Calculated properties

AuCN (P6mm)
functional: G0W0@r2SCAN
lowest direct r2SCAN+G0W0 bandgap: 2.94 eV
smallest vertical gap minus band gap by single-shot GW on r2SCAN orbitals: 0.42 eV

cubic Laves phase Mo2Zr, ε_biax = +2.4% in the (001) plane
functional: DFT (r2SCAN)
bulk resistivity at room temperature: 14.1 micro-ohm cm

AsLa4P3 (Pm-3m, No. 221)
functional: DFT (PBEsol)
formation energy: -1.55 eV per atom

CsScSe2 (R-3m, No. 166)
functional: DFT (r2SCAN)
total magnetic moment per atom: 0.00 μB/atom

AgBrI (P-1, No. 2)
functional: DFT (LDA)
formation energy: -0.15 eV per atom

antiperovskite Mn3PdN (Pm-3m)
functional: DFT (r2SCAN)
density: 7.52 g/cm³
formation energy with respect to competing phases: -31 meV atom⁻¹
energy of cohesion: 4.26 eV per atom
N(EF): 0.39 per eV per atom

Cs2ZnInCl5 (I4/mcm)
functional: hybrid DFT (HSE06)
calculated energy gap: 4.60 eV

Bi2C4O6 (C2/m, No. 12)
functional: r2SCAN+rVV10
total magnetic moment per atom: 0.00 μB/atom

LiS2Sc (R-3m, No. 166)
functional: hybrid DFT (HSE06)
formation energy: -1.97 eV per atom

PaRuSn (P-62m, No. 189)
functional: DFT (r2SCAN)
total magnetic moment per atom: 0.00 μB/atom

sodium yttrium sulfide (Fd-3m, No. 227)
functional: DFT (r2SCAN)
V/N: 22.5 A^3/atom
measured: NaYS2 (R-3m): volume = 22.49 Å³/atom (302 K, diffraction)

Cd2Hg2Na11 (C222, No. 21)
functional: r2SCAN, from the optical spectrum
Drude plasma energy ħω_p: 5.18 eV

L12 Rh3Ti
functional: r2SCAN, from the optical spectrum
Drude plasma energy ħω_p: 6.19 eV

magnesium metavanadate (C2/m, No. 12)
functional: DFT (PBE)
closest atom–atom distance: 1.640 Å

W5Mo3 (P2)
functional: EAM (force field)
remark: without LO-TO splitting
highest phonon wavenumber at q = 0 (without LO–TO splitting): 275 cm^-1

YMn2B2 (I4/mmm)
functional: DFT (PBE)
total magnetic moment per atom: 0.00 μB/atom